r²SCAN+D4 predicts that rock-salt caesium hydride has a c33 of 26.9 GPa, a c44 of 4.5 GPa and a c66 of 4.5 GPa. PBEsol gives Ta4Ti3 in P6/mmm a c33 of 268.8 GPa, a c44 of 17.06 GPa, a νH of 0.425, a longitudinal wave velocity of the polycrystalline aggregate of 3.999 km/s, an aggregate shear-wave velocity VS of 1.444 km/s and a Debye temperature from elastic constants of 190.1 K. HSE06 gives BaTiP2 in R-3m (on the lattice of BaHfP2) a c33 of 122.7 GPa, a c44 of 44.03 GPa, a νH of 0.214, a longitudinal wave velocity of the polycrystalline aggregate of 4.995 km/s, an aggregate shear-wave velocity VS of 3.012 km/s and a Debye temperature from elastic constants of 341.4 K. HSE06+D3 predicts that CaCu5-type LaNi5 in P6/mmm has a c33 of 249 GPa, a c44 of 62.4 GPa and a c66 of 52.3 GPa. When it is measured, the C33 is 230 GPa (hexagonal) and the C44 is 59.9 GPa (hexagonal). HSEsol gives SrGeO3 in Pm-3m a c33 of 362 GPa, a c44 of 169 GPa and a c66 of 169 GPa. r2SCAN gives GaGeMo3Nb3 in R3 (on the lattice of Nb3Mo3SnGe) a c33 of 280.5 GPa, a c44 of 102.7 GPa, a νH of 0.276, a longitudinal wave velocity of the polycrystalline aggregate of 5.830 km/s, an aggregate shear-wave velocity VS of 3.241 km/s and a Debye temperature from elastic constants of 420.3 K. vdW-DF-cx predicts that half-Heusler BiErPd has a c33 of 145 GPa, a c44 of 43.7 GPa and a c66 of 43.7 GPa. vdW-DF2 gives rock-salt CaO in Fm-3m a c33 of 202 GPa, a c44 of 75.3 GPa and a c66 of 75.3 GPa. Experimentally, it has a C44 of 81 GPa (single crystal, single-crystal ultrasonics). PBEsol predicts that bromellite (beryllia) has a c33 of 475 GPa, a c44 of 138 GPa and a c66 of 156 GPa. In the lab, it shows a C33 of 494 GPa (bromellite), a C44 of 153 GPa (bromellite) and a C66 of 152 GPa (single crystal). PBEsol predicts that Mg3Y2Lu in P4/mmm has a c33 of 54.01 GPa, a c44 of 42.66 GPa and a νH of 0.291. B3LYP gives indium orthovanadate (InVO4) in Cmcm a c33 of 142 GPa, a c44 of 48.8 GPa and a c66 of 38.0 GPa. HSE06 gives GeLaRu in P4/nmm a c33 of 75.95 GPa, a c44 of 22.98 GPa, a νH of 0.259, a longitudinal wave velocity of the polycrystalline aggregate of 4.023 km/s, an aggregate shear-wave velocity VS of 2.294 km/s and a Debye temperature from elastic constants of 270.3 K. r2SCAN predicts that chalcopyrite magnesium silicon nitride has a c33 of 214.6 GPa, a c44 of 184.4 GPa, a νH of 0.262, a longitudinal wave velocity of the polycrystalline aggregate of 10.28 km/s, an aggregate shear-wave velocity VS of 5.837 km/s and a Debye temperature from elastic constants of 881.2 K. Experimentally, MgSiN2 (Pna21) has a Poisson's ratio of 0.246 (powder), a longitudinal speed of sound of 10.33 km/s (polycrystal), a transverse speed of sound of 5.99 km/s (polycrystal) and a Debye temperature of 900 K (polycrystal, from elastic constants). B3LYP predicts that bixbyite In2O3 in Ia-3 has a c33 of 246 GPa, a c44 of 63.3 GPa and a c66 of 63.3 GPa. PBEsol gives Li2NaP in R3m a c33 of 39.81 GPa, a c44 of 8.20 GPa, a νH of 0.204, a longitudinal wave velocity of the polycrystalline aggregate of 5.886 km/s, an aggregate shear-wave velocity VS of 3.590 km/s and a Debye temperature from elastic constants of 441.0 K. AM05 predicts that GdAlO3 perovskite in Pnma has a c33 of 369 GPa, a c44 of 134 GPa and a c66 of 150 GPa. PBEsol gives AlCuGa2Sr in I-4m2 a c33 of 114.8 GPa, a c44 of 42.42 GPa, a νH of 0.259, a longitudinal wave velocity of the polycrystalline aggregate of 4.690 km/s, an aggregate shear-wave velocity VS of 2.676 km/s and a Debye temperature from elastic constants of 330.4 K. PBE+U predicts that CaTi2O4-type magnesium chromite has a c33 of 338 GPa, a c44 of 118 GPa and a c66 of 91.9 GPa. PBEsol gives CuLa4Mg in P4/mmm a c33 of 29.07 GPa, a c44 of 26.79 GPa and a νH of 0.270. r2SCAN gives MgPdZr in P-62m a c33 of 116.6 GPa, a c44 of 45.30 GPa, a νH of 0.388, a longitudinal wave velocity of the polycrystalline aggregate of 4.713 km/s, an aggregate shear-wave velocity VS of 2.018 km/s and a Debye temperature from elastic constants of 254.6 K. AM05 gives bismuthinite (Bi2S3) in Pnma a c33 of 60.0 GPa, a c44 of 29.4 GPa and a c66 of 3.5 GPa. MS2 predicts that zircon-type dysprosium orthovanadate has a c33 of 317 GPa, a c44 of 46.2 GPa and a c66 of 18.5 GPa. As measured, DyVO4 (I41/amd) has a C66 of 15 GPa (tetragonal I4_1/amd, 298 K, Brillouin scattering). vdW-DF2 predicts that hexagonal lanthanum(III) oxide in P-3m1 has a c33 of 126 GPa, a c44 of 53.0 GPa and a c66 of 37.7 GPa. RPBE predicts that pyrite-type PtSb2 in Pa-3 has a c33 of 196 GPa, a c44 of 41.5 GPa and a c66 of 41.5 GPa. Measurements on PtSb2 (Pa-3) find a C44 of 59 GPa (pyrite, single crystal, 298 K, ultrasonic pulse-echo). HSE06 gives SrPdSi3 in I4mm a c33 of 151.0 GPa, a c44 of 60.89 GPa, a νH of 0.282, a longitudinal wave velocity of the polycrystalline aggregate of 5.616 km/s, an aggregate shear-wave velocity VS of 3.093 km/s and a Debye temperature from elastic constants of 388.2 K. As measured, it has a Debye temperature of 359 K (polycrystal, calorimetric, low-temperature heat capacity). vdW-DF3-opt2 gives half-Heusler BiGdPd a c33 of 131 GPa, a c44 of 36.6 GPa and a c66 of 36.6 GPa. optB88-vdW predicts that Be4Si2O7(OH)2 in Cmc21 has a c33 of 230 GPa, a c44 of 92.3 GPa and a c66 of 61.4 GPa. r²SCAN+D3 gives γ-TiAl in P4/mmm a c33 of 191 GPa, a c44 of 132 GPa and a c66 of 49.8 GPa. PBEsol predicts that AgGa4LaMg in P4/mmm has a c33 of 146.2 GPa, a c44 of 37.86 GPa, a νH of 0.260, a longitudinal wave velocity of the polycrystalline aggregate of 4.311 km/s, an aggregate shear-wave velocity VS of 2.455 km/s and a Debye temperature from elastic constants of 296.0 K. PBEsol predicts that AsIn8P7 in R3m has a c33 of 121.7 GPa, a c44 of 27.55 GPa, a νH of 0.292, a calculated Vickers hardness (empirical relation) of 4.757 GPa, a longitudinal wave velocity of the polycrystalline aggregate of 4.686 km/s and an aggregate shear-wave velocity VS of 2.540 km/s. PBEsol gives Na3Se4Ta in I-42m a c33 of 24.05 GPa, a c44 of 3.60 GPa, a maximum zone-centre vibrational frequency of the computational cell of 274.8 cm-1, a νH of 0.413, a longitudinal wave velocity of the polycrystalline aggregate of 2.615 km/s and an aggregate shear-wave velocity VS of 1.006 km/s. rVV10 gives muriate of potash (KCl) a c33 of 52.5 GPa, a c44 of 6.1 GPa and a c66 of 6.1 GPa. Experiment gives it a C44 of 6.2 GPa (rock-salt, single crystal, 293 K).